DFT results

At the r²SCAN level, CaRh2B2(100) in #70 shows a workfunction of 3.86 eV.
According to GGA-PBEsol, anatase TiO2 in #141 has a lowest optical-branch frequency at the BZ center (negative for an imaginary mode) of 134.7 cm-1.
According to r2SCAN+rVV10, CuPd2Cl6 in #12 has a theoretical direct band gap of 0.63 eV.
Experiment gives ZrO2 (monoclinic, P21/c) a smallest direct gap of 5.3 eV (electron energy loss spectroscopy). At the HSE level, ZrO2 in #60 shows a theoretical direct band gap of 5.96 eV.
In experiments on unstrained RuAl (Pm-3m), the resistivity is 14.3 μΩ cm (polycrystal, 300 K, van der Pauw). At the GGA-PBEsol level, RuAl in #187 (lattice parameters set to RuCu values) shows a lowest optical-branch frequency at the BZ center (negative for an imaginary mode) of 185.4 cm-1, a phonon contribution to the basal-plane electrical resistivity at 300 K of 14.30 μΩ cm, a phonon-induced electrical resistivity in the c direction at 300 K of 4.664 μΩ cm, an electron-phonon interaction constant lambda of 0.479 and a mean free path le of conduction electrons at 300 K of 6.691 nm.
At the r2SCAN+D4 level, Si2I5 in P-1 shows a mass density of 3.99 g/cm^3 and an E_hull (compound itself excluded from the hull) of 152 meV per atom.
At the r²SCAN level, SmVO4 in I41/amd (remark: 4f moments left out) shows a net magnetization of 0.00 μB/atom.
According to PET-OMAD-S (machine-learned potential), O3-NaScO2 has an incompressibility of 105 GPa.
At the r²SCAN level, MgB12C2 in #6 shows a mass density of 2.48 g/cm^3 and a crystal binding energy relative to isolated atoms of 6.26 eV/atom.
According to PET-MAD, harmonic (on a structure that the potential relaxed and DFT didn't), KBa2PbH in #123 (element: Ba) has a lowest Γ-point optical phonon frequency from a machine-learned potential (negative if imaginary) of 34 cm-1, a maximum phonon frequency at Γ from a machine-learned interatomic potential (no NAC) of 844 cm-1, a phonon ω_min over cell-doubling q (ML potential, < 0 if imaginary) of -56 cm-1, a largest imaginary phonon frequency from a machine-learning potential (given as negative, 0 if none) of -56 cm-1 and a maximum phonon frequency (machine-learning potential) of 891 cm-1.
At the HSE level, GaRhI6 in Fdd2 shows a theoretical direct band gap of 2.20 eV.
According to GGA-PBEsol, rock-salt LaAs in #225 has a Hill-averaged shear modulus GH of 42.18 GPa, a VRH Young's modulus of 105.7 GPa, a C11 of 169.1 GPa, a C12 of 22.29 GPa, a C44 of 28.60 GPa and a ν_VRH of 0.253.
According to GGA-PBE, Rb2AgVSe4 in #70 has a mass density of 2.96 g/cm^3, an E_hull (compound itself excluded from the hull) of 89 meV per atom and a crystal binding energy relative to isolated atoms of 3.28 eV/atom.
At the r2SCAN+rVV10 with independent particles and HSE06's gap level, Hg4SbCl5 in P1 shows a high-frequency dielectric constant ε∞ in the independent-particle approximation of 7.01, a spread of the absorption onset energy E_onset between polarisations of 1.03 eV and a maximum theoretical power conversion efficiency (PCE) of a solar absorber layer 500 nm thick of 27.8 %.
According to GFN1-xTB (tight binding), SiGe in Imm2 has a lowest optical-branch frequency at the BZ center (negative for an imaginary mode) of 54.35 cm-1.
According to GGA-PBEsol, hcp Re in P63/mmc (+1.2% biaxial strain in the (0001) plane) has an average DOS within approximately ±0.2 eV of the Fermi level of 0.849 states/eV per atom, an average Fermi velocity of 4.747 10⁵ m/s, an orientationally averaged unscreened plasma frequency of 7.484 eV, a ħω_p,ab of 6.897 eV, a free-carrier plasma energy in the c direction of 8.538 eV and a directionally averaged resistivity–mean free path product of 5.780 10⁻¹⁶ Ω m².